Computed values

crystal  symmetry  case  expt.  method  remark  result
ordered PbMg₀.₅Zn₀.₅Se₂  Pmmm  -  -  DFT (r2SCAN)  -  cell volume per atom 25.1 Å³ per atom
Mn₆LaGe₆  Amm2  -  -  DFT (r2SCAN)  -  n(Ge 4s) per atom summed over filled states 1.5; Ge 4s-band center vs. EF (occupied states) -8.92 eV; n(Ge 4p) per atom summed over filled states 3.0; Ge 4p-band center vs. EF (occupied states) -3.39 eV
Cd5TeSe4  I-4  -  -  DFT (r2SCAN)  -  total magnetic moment per atom 0.00 μB per atom
AuAg₃Sr₃  C2/m  -  -  DFT (r2SCAN)  -  D(EF) 0.53 per eV per atom
Mn₄GeSe₈  R3̄m  -  -  DFT (r2SCAN)  -  Bader volume averaged over Mn sites 10.8 Å^3; Bader volume averaged over Ge sites 16.1 Å^3; Bader volume averaged over Se sites 29.0 Å^3
C₁₃H₁₆Br₂Zr  P1̄  -  -  r2SCAN+rVV10  -  n(Zr 4d) per atom summed over filled states 2.5; n(C 2p) per atom summed over filled states 3.1; n(H 1s) per atom summed over filled states 0.7; centroid of the occupied H 1s PDOS (E_VBM = 0) -5.82 eV; n(Br 4p) per atom summed over filled states 5.4; centroid of the occupied Br 4p PDOS (E_VBM = 0) -2.18 eV
TiPt2Al4  R-3m  -  -  SevenNet-l3i5 (machine-learned potential)  -  C44 41.14 GPa; Poisson's ratio (Voigt–Reuss–Hill average) 0.366; polycrystalline P-wave velocity 4.918 km/s; polycrystalline transverse sound velocity 2.259 km/s; elastic-constant Debye temperature TD 301.4 K
YRuGa5  P4/mmm  neutral Ru-on-Y antisite, 28-atom cell  -  DFT (r2SCAN)  -  mean outward relaxation of the nearest neighbours around the defect -0.103 Å; largest displacement magnitude among host-lattice atoms 0.109 Å
a-Hf–Al–Mg–O (21.2 at.% Hf, 8.6 at.% Al, 7.4 at.% Mg and 62.8 at.% O)  -  -  -  r2SCAN+rVV10  a learned potential made the glass; this method failed its lab check; its conductivities tend to be low  AF thermal conductivity at 100 K 0.381 W/m·K; AF thermal conductivity at 150 K 0.554 W/m·K; AF thermal conductivity at 200 K 0.690 W/m·K; AF thermal conductivity at 250 K 0.791 W/m·K; AF thermal conductivity at 400 K 0.956 W/m·K; AF thermal conductivity at 500 K 1.01 W/m·K
La4C2N5  C2/m  -  -  DFT (r2SCAN)  -  electric field gradient Vzz at C -0.54 ×10²¹ V/m²; quadrupole asymmetry parameter for carbon 0.04
Ca2CdP2  Cmc21  -  -  r2SCAN + SOC  -  relaxation-time-normalized electrical conductivity of the undoped crystal parallel to the a axis at 900 K 0.00057 ×10¹⁸ per Ω m s; undoped electrical conductivity over relaxation time along the b axis at 900 K 0.00016 ×10¹⁸ per Ω m s; ratio of c-axis electrical conductivity to relaxation time at 900 K without doping 0.00014 ×10¹⁸ per Ω m s
Mg₃Na₂F₈  Cmcm  -  -  hybrid DFT (HSE06)  -  calculated band gap 8.50 eV
EuPo  Fm3̄m  -  -  DFT-PBEsol  -  calculated band gap 0.00 eV
SnZrS₄  Pmn2₁  -  -  r2SCAN+rVV10  -  E_above_hull 68 meV per atom; cohesion energy 4.72 eV per atom; ρ_calc 4.02 g/cm³; energy of formation including the spin-orbit interaction -1.088 eV per atom
CrNb₅  Cmmm  -  -  DFT-PBEsol  -  minimum optical phonon frequency ω_min at the Γ point (imaginary modes negative) 125.6 1/cm
InGa4As4P  R3m  -  -  r2SCAN+rVV10  -  bulk elastic modulus 74 GPa
Pnnm In₄Se₃ (100)/P3̄m1 Ge₂Sb₂Te₅ (0001)  -  -  -  r2SCAN+rVV10  -  work of interfacial separation 0.43 J m⁻²; shortest film–substrate distance 2.91 Å; interface dipole (ID) 0.35 eV
CoRhTi₄  P4/mmm  neutral Co on the Ti site (Co_Ti) (next to 4 Co, 1 Rh and 9 Ti), 24-atom simulation cell  -  PBEsol+SOC  -  DOS within ~0.4 eV of EF 0.980 states/eV per atom; maximum atom-resolved spin moment 0.582 Bohr magnetons; max. abs. orbital moment on a single atom 0.027 Bohr magnetons
Mn₆ZrGe₅Sb  P6̄m2  -  -  DFT (r2SCAN)  the magnetic order is undecided  largest local moment 2.58 Bohr magnetons; spontaneous magnetization 0.00 T; spin polarization ratio at the Fermi energy (absolute value) 0.00 %; energy gain of the FM state over the most stable alternative spin configuration -2 meV per magnetic atom
V₈CN₂  C2/m  -  -  DFT (r2SCAN)  -  spectral reflectance R(λ) at 450 nm 56 %; spectral reflectance R(λ) at 550 nm 57 %; spectral reflectance R(λ) at 633 nm 56 %; spectral reflectance R(λ) at 650 nm 56 %
Ti₇P₄  C2/m  -  -  DFT (r2SCAN)  -  spontaneous magnetization 0.028 T; spin polarization P at the Fermi energy 9 %
AlGa₂Ni₈  Immm  -  -  DFT (r2SCAN)  -  formation enthalpy -0.24 eV per atom
KTaO3  Pm-3m  -  refractive index 2.152 (single crystal, refractive index at 1539 nm)  HSE06+BSE  -  spectral reflectance at 589 nm 17.40 %; index of refraction at 589 nm 2.432
ZnFe₄Hf  F4̄3m  -  -  DFT (r2SCAN)  -  ρ_calc 9.52 g/cm³